DFT results

At the r2SCAN+rVV10 level, C16H12FIO2S (space group P-1) shows a conduction-band effective mass of 9.90 m0.

At the r2SCAN+rVV10 level, CrSeBr (space group Pmmn) shows a μ_Cr of 2.91 μB and a μ_Se of -0.15 μB.

At the DFT-r2SCAN level, Ti2RhAl3 (space group P63/mmc) shows a DOS(E_F) of 0.44 per eV per atom.

At the PET-MAD-S 1.6 (machine-learned potential) level, Ra2YSbO6 (space group Fm-3m) shows a lowest optical-branch frequency at the BZ center (negative for an imaginary mode) of 98.71 cm^-1.

According to r2SCAN shifted to the HSE06 gap, Ca2La2MgTi3O12 (space group P21/c) has a refractive index at 589 nm nearly normal to the ab plane of 2.24, a real part of the refractive index for E ∥ b at 589 nm of 2.26 and a n (λ = 589 nm, E at 10° to a) of 2.29.

According to DFT-r2SCAN, intermetallic Sc5Mg4Al (space group P4/mmm) has a formation energy of -0.13 eV per atom.

At the r2SCAN+rVV10 level, yttrium gallium antimonide (Y5Ga2Sb2) (space group Cmce) shows a maximum local magnetic moment of 0.13 μB, a magnetization of 0.05 T, a modulus of the electron spin polarization P(E_F) of 76 % and a ferromagnetic stabilization energy relative to the lowest competing magnetic order of 9 meV per magnetic atom.

At the MACE-MPA-0 (machine-learned potential) level, intermetallic Y6Fe4AgAu (space group I4/mmm) shows an elastic modulus C44 of 26.74 GPa, a Poisson's ratio from the Hill-averaged bulk and shear moduli of 0.256, an isotropic aggregate V_P of 3.578 km s⁻¹, a S-wave velocity of the polycrystalline material of 2.049 km s⁻¹ and a θ_D from elastic constants of 244.0 K.

According to r2SCAN+rVV10, Rh2AsTe (space group P4mm) has a volume-normalized absorption cross section of a small nanosphere in water (400–700 nm) of 11 μm²/μm³ and a volume-normalized absorption cross section of a small nanosphere in water (700–1350 nm) of 5.6 μm²/μm³.

At the DFT-PBEsol level, Ga6AlAsSb6 (space group Imm2) (+1% uniaxial strain along [100]) shows a calculated E_g (direct) of 0.189 eV.

According to PBE0, Mg15ZrSi16O48 (space group Cmm2) has a net magnetization of 0.00 Bohr magnetons per atom.

According to DFT-r2SCAN, lanthanum ruthenium iridium germanide (La2RuIr3Ge4) (space group P-4m2) has a G of 50.6 GPa, a modulus of elasticity in tension of 137 GPa, a Poisson's coefficient ν of 0.36, a D_calc of 11.1 g/cm³, an incompressibility K of 158 GPa and a universal anisotropic index of 0.08.

Experiment gives SnF4 (I4/mmm) a volume of 13.01 Å³/atom (diffraction). According to MACE-MPA-0 (a learned potential that was trained on PBE), at its own relaxed structure and not DFT's, SnF4 (space group I4/mmm) has a cell volume per atom of 15.2 Å³ per atom.

According to DFT-HSE06, CaSrF2 (space group R-3m) has a bulk modulus B_0 of 40 GPa.

According to DFT-r2SCAN, AgMg2InS4 (space group I-42m) has a high-frequency relative permittivity of 4.82, an ionic dielectric constant ε_ion of 2.63, an index of refraction (n) of 2.20, a birefringence of 0.030, a sub-bandgap reflectance of 0.140 and a high-frequency polarizability α_∞ of 25.3 Å³ per formula unit.

According to DFT-r2SCAN, Co in an interstitial position (Co_i) in nickel silicide (NiSi64) (space group R-3m) has an E_bind (single Co interstitial) of -1.27 eV, a relaxation volume of one Co interstitial of -1.6 Å3 and a change in total magnetic moment of the cell on adding one Co atom of 1 μB.

At the r2SCAN + SOC level, potassium sodium titanium fluoride (KNaTiF6) (space group P312) shows a VB spin splitting of 5 meV and a conduction-band spin splitting of 0.00 meV.

At the r2SCAN + SOC level, holes in the valence band of B1 CaS shows a Seebeck coefficient at 900 K and a carrier concentration of 1e+18 cm⁻³ of 709 μV K⁻¹, a Seebeck coefficient at 900 K and a carrier concentration of 1e+19 cm⁻³ of 511 μV K⁻¹, a Seebeck coefficient at 900 K and a carrier concentration of 1e+20 cm⁻³ of 317 μV K⁻¹ and a Seebeck coefficient at 900 K and a carrier concentration of 1e+21 cm⁻³ of 147 μV K⁻¹.

According to DFT-r2SCAN, intermetallic BaAl2 (space group Fd-3m) has an unscreened plasma frequency of 4.87 eV, a root-mean-square Fermi velocity of 6.77 ×10⁵ m/s and a ρ_0λ product of 15.0 ×10⁻¹⁶ Ω m².

At the DFT-r2SCAN level, intermetallic HfRh4Zn2Al (space group P4/mmm) (remark: metallic, and in good metals electrons carry most of the heat) shows a carrier thermal conductivity at 300 K according to the Wiedemann–Franz law of 95 W/(m K), a ratio of bulk modulus to shear modulus of 2.17, a v_l of 5.47 km s⁻¹, a shear-wave speed c_s of 2.92 km s⁻¹, a mean acoustic wave velocity of 3.26 km s⁻¹, a θ_D of 402 K and a κ_min of 1.1 W/(m K).

At the DFT-r2SCAN level, manganese boride (Mn3B4) (space group Immm) shows an elastic compliance S11 at 0 K of 2.07 1/TPa, an elastic compliance S22 at 0 K of 3.19 1/TPa, an elastic compliance S33 at 0 K of 2.13 1/TPa, an elastic compliance S12 at 0 K of -0.63 1/TPa, an elastic compliance S13 at 0 K of -0.29 1/TPa and an elastic compliance S23 at 0 K of -0.54 1/TPa.

At the r2SCAN+U level, YFe(AsO4)2 (space group I-4m2) shows an energy above hull (E_hull) of 95 meV/atom and a D_calc of 4.85 g/cm³.

At the DFT-r2SCAN level, intermetallic CuAl5 (space group Cmcm) shows a formation energy of -0.07 eV per atom.

According to DFT-PBEsol, B2Ga2Al3P7 (space group R3m) has a lowest optical-branch frequency at the BZ center (negative for an imaginary mode) of 50.34 cm^-1.

According to DFT-r2SCAN, zirconium iron silicide (ZrFeSi) (space group Pnma) has an average spin moment m_s per Fe site including the moments it induces of 2.02 μB.

According to DFT-r2SCAN, Sr2Zn4Ge3Bi (space group P-4m2) has an electronic density of states N(E_F) with SO coupling of 0.17 per eV per atom.

At the DFT-r2SCAN level, Sc2VO4(AsO4) (space group I-4m2) shows an in-plane (ab) electron effective mass of 1.8 m0 and an effective mass of electrons along the crystallographic c axis of 2.5 m0.

At the r2SCAN with HSE06 band edges level, a substitutional F impurity at the O site (F_O) in barium zirconium oxide (Ba4Zr3O10) (space group I4/mmm) (site 4e at 0 0 0.21, in the growth that favours it most) (remark: further charges may be stable) shows an E_f(q = +1, E_F = E_VBM) of -3.66 eV and an E_f(q = 0, E_F = E_VBM) of 1.02 eV.

At the r2SCAN+rVV10 level, Sn4GeSe5 (space group I4) shows a 5s orbital population per Sn atom (occupied states) of 1.9, a barycentre of the filled part of the Sn 5s band referenced to the valence band edge E_v of -6.19 eV, a 5p orbital population per Sn atom (occupied states) of 1.8, a 4s orbital population per Ge atom (occupied states) of 1.9, a barycentre of the filled part of the Ge 4s band referenced to the valence band edge E_v of -7.43 eV and a 4p orbital population per Ge atom (occupied states) of 1.9.

According to DFT-r2SCAN, tantalum chromium aluminum carbide (Ta4Cr2Al3C3) (space group C2/c) has an electronic density of states N(E_F) with SO coupling of 0.32 per eV per atom and an atomization energy per atom with SOC of 6.30 eV per atom.

According to Meep, on r2SCAN, Sc4SiN3 (space group P63/mmc) has a wire grid polarizer contrast ratio at 365 nm of 16.3 dB and a wire-grid polarizer transmittance at 365 nm of 67 %.

According to r2SCAN+rVV10, cesium bismuth telluride (Cs2BiTe3) (space group Cmcm) has a DOS(E_F) of 0.11 per eV per atom.